DFT results

crystal  space group  case  theory  remark  result  experimental value
HgPdSe2  C2/m  -  vdW-DF-cx  -  density 8.53 g/cm³  -
Mn8FeGe  P4/n  -  r2SCAN meta-GGA  -  formation energy -0.03 eV per atom  -
anatase TiO2  I41/amd  at 1.5 GPa  Buckingham (force field)  -  volume 11.2 Å³ per atom  TiO2 (I41/amd) at ambient pressure: volume = 11.36 Å³/atom (diffraction)
GaIn₃Se₃S  No. 8  two-dimensional (2D) nanosheet, 2 layers  r2SCAN+D3(BJ)  -  cleavage energy 0.25 J/m²  -
delafossite silver indium oxide  -  at 5 GPa  DFT (PBEsol)  without LO-TO splitting  highest zone-center phonon frequency 632 cm⁻¹  AgInO2 (3-layer polytype, R-3m) at ambient pressure: highest zone-centre phonon = 614 cm⁻¹ (powder, Raman)
FeTl₃Cl₅  No. 140  -  r2SCAN+U  -  spin polarisation of a current along its best direction 0.0 %; largest altermagnetic splitting 0.00 eV; mean altermagnetic splitting 0.000 eV  -
PbAu₃K₂  No. 51  -  DFT-LDA  -  formation energy -0.26 eV per atom  -
rubidium tin bromide  No. 26  -  r2SCAN+rVV10, averaged at 300 K  -  mean hole mass 0.27 mₑ  -
AcCl₂F  No. 194  -  r2SCAN, of the electrons alone, at long wavelengths  -  refractive index 1.723; birefringence 0.072  -
AuTlCl₂  No. 140  -  HSE06, on r2SCAN's cells  -  HSE06 gap's slope with pressure -333.3 meV per GPa  -
niobium monoxide  No. 221  -  r2SCAN meta-GGA  -  shear modulus 158 GPa; Young's modulus 394 GPa  -
ScTlCs₂I₆  No. 225  -  r2SCAN, averaged at 300 K  -  mean hole mass 1.295 mₑ  -